First-principles data

r2SCAN gives orthorhombic NaNbO₃ [No. 33] an atomic volume of 11.8 Å³/atom. When NaNbO3 (Pbcm) is measured, the volume is 11.92 Å³/atom (diffraction).